DFT results

r2SCAN+rVV10 predicts that La2Ca4Sb3O2 (I4/mmm, #139) has a bulk modulus of 60 GPa.
r2SCAN+rVV10 gives C4H8ClN (P2_1/c, #14) a mean Bader charge (H) of 0.24 e, a mean Bader charge (N) of -1.16 e and a mean Bader charge (Cl) of -0.77 e.
r2SCAN shifted to the HSE06 gap + SOC predicts that Cs4La3BiS8 (R-3m) has a refractive index at 589 nm (across c) of 2.50 and a refractive index at 589 nm (along c) of 2.33.
HSE predicts that Ni12AlAgCu2 (P-1) has a density of states within about 0.4 eV of the Fermi level of 0.296 states/eV per atom, a spin polarisation near the Fermi level of -28.05 % and a largest spin moment on one atom of 0.973 μB.
r²SCAN gives Mo2Cs3O6F3 (P6_3/mmc, #194) a mean on site force constant (Cs) of 33 N/m, a mean on site force constant (Mo) of 901 N/m, a mean on site force constant (O) of 266 N/m and a mean on site force constant (F) of 109 N/m.
r2SCAN with HSE06 band edges gives a substitutional zirconium impurity at the lutetium site in pyrochlore lutetium stannate (in the growth limit that most favours this defect) a formation energy with Fermi level at valence band top (charge +1) of -2.13 eV, a formation energy with Fermi level at valence band top (charge 0) of 1.92 eV and a formation energy with Fermi level at valence band top (charge -1) of 6.10 eV.
r2SCAN+rVV10 gives the DyH2(111) [Fm-3m]/GeTe(111) [Fm-3m] interface (remark: this method failed a lab check: work of separation) a work of separation of 0.95 J/m².
r²SCAN predicts that In7AgLa2 (P4mm, #99) has a resistivity times mean free path along worst axis of 82.2 ×10⁻¹⁶ Ω m².
r²SCAN predicts that Au3Pd12Mo (P4/mmm, #123) has a magnetic moment of 0.03 μB/atom.
r²SCAN predicts that HfAuN (R-3m, #166) has a quadrupole coupling size (N) of 0.161 MHz and a highest NQR line (N) of 0.121 MHz.
HSE predicts that MnBiO4 (I4_1/a, #88) has a calculated least direct gap of 2.19 eV and a calculated band gap with spin-orbit coupling of 2.06 eV.
r2SCAN+rVV10 gives AlInCa2Se5 (Cmc2_1, #36) an electron effective mass of 0.66 m_e.
r²SCAN predicts that Sr8Au2Zn (C2/m) has a field gradient's asymmetry (Zn) of 0.56.
r²SCAN predicts that Ti4IrRh (P4/mmm) has a formation energy of -0.73 eV/atom.
HSE predicts that Cd2AsBr (I-42d, #122) has a lowest optical phonon at the zone centre (negative if imaginary) of 27.61 cm⁻¹.
r²SCAN predicts that the C 1s level in yttrium carbodiimide (C2/m, #12) (reference: graphite, in space group 194) has a binding energy from the valence band top of 285.55 eV, a binding energy shift of 1.15 eV, an initial state part of the shift of -0.04 eV and a screening part of the shift of 1.18 eV.
r²SCAN gives Ga2CuSc (Cmcm, #63) a shear modulus of 62.9 GPa, a Young's modulus of 157 GPa, a Poisson ratio of 0.25, a density of 6.49 g/cm³, a hydrostatic bulk modulus of 104 GPa and a universal anisotropy index of 0.42.
HSE06 with r2SCAN's spin-orbit shift predicts that 1L-PtS2/1L-PtSeTe has a calculated lower sheet's gap of 1.131 eV and a calculated upper sheet's gap of 2.621 eV.
Experimentally, MnHg (Pm-3m) has an ordered moment of 3.9 μB (for Mn, neutron diffraction). r²SCAN predicts that CsCl-type MnHg (Pm-3m) has a largest atomic moment of 4.25 μB, a magnetisation of 0.00 T, a size of the spin polarisation at Fermi level of 0.00 % and a lead of parallel spins over the best other order of -56 meV per magnetic atom.
Measurements on GaY3S6 (Cmc21) find a band gap of 2.88 eV (powder, optical absorption edge). r²SCAN predicts that GaY3S6 (Cmc2_1, #36) has a calculated least direct gap of 2.53 eV.
r2SCAN+rVV10 gives TaOI2Cl (C2/m) a density of 5.74 g/cm³ and a cohesive energy of 4.61 eV/atom.
r2SCAN+rVV10 shifted to the HSE06 gap predicts that VLi2RbSe4 (I-42m, #121) has a calculated onset above band gap of 0.01 eV, an onset of direct absorption at 10 per μm of 2.16 eV, a direct absorption at 589 nm of 8.1 per μm and an efficiency of an ideal solar cell 0.5 μm thick by direct absorption of 25.6 %.
r2SCAN+U gives NpSrNa2F8 (I-4m2, #119) an other spins edge below the valence band top of 1.95 eV and an other spins edge above the conduction band bottom of 1.00 eV.
GGA-PBEsol gives Ni8Fe2Mn (C2/m, #12) (+3.6% uniaxial deformation along [100]) a magnetic moment of 1.21 μB/atom.
r2SCAN+rVV10 gives ULa2Rb2S6 (C2/m, #12) an electron mass (at 8° from a) of 36 m_e.
PET-OMAD-S (machine-learned potential) gives Zr4CN (Cmmm) (+1% biaxial strain in the (010) plane) a lowest optical phonon at the zone centre (negative if imaginary) of 47.59 cm⁻¹.
r²SCAN gives Sn2Au6Ge (C2/m, #12) a states at the Fermi level per eV per atom of its element (Au 5d) of 0.10, a states at the Fermi level per eV per atom of its element (Sn 5s) of 0.10, a states at the Fermi level per eV per atom of its element (Sn 5p) of 0.40, a states at the Fermi level per eV per atom of its element (Ge 4s) of 0.084 and a states at the Fermi level per eV per atom of its element (Ge 4p) of 0.50.
r2SCAN+D3(BJ) gives GaBNAs (P-6m2, #187) (at 2 GPa) a lattice constant a of 3.265 Å, a density of 4.655 g/cm³, a mean distance to the nearest neighbour of 1.885 Å, a shortest distance from B to its first shell of neighbours of 1.885 Å, a longest distance from B to its first shell of neighbours of 1.885 Å and a change in volume of -5.844 %.
r2SCAN+rVV10 predicts that Ba4TeS3 (Cmmm, #65) (remark: without LO-TO splitting) has a highest zone-center phonon of 208 cm-1.
r²SCAN gives AuScGeS3 (Cmcm) an energy above hull of 96 meV/atom, a cohesive energy of 4.34 eV/atom, a density of 5.45 g/cm³ and a formation energy with spin-orbit coupling of -0.965 eV/atom.
r2SCAN+rVV10 predicts that PdPaBr6 (C2/m) has an electron density of states mass of 8.6 m_e, an effective density of conduction states at 300 K of 6.3e+20 per cm³, a distance to the next conduction band of its spin of 0.10 eV, a hole mass of 3.7 m_e, a hole density of states mass of 7.4 m_e and an effective density of valence states at 300 K of 5.1e+20 per cm³.
r²SCAN gives Sm2Zr3O9 (P-1) (no spin) a density of 6.62 g/cm³.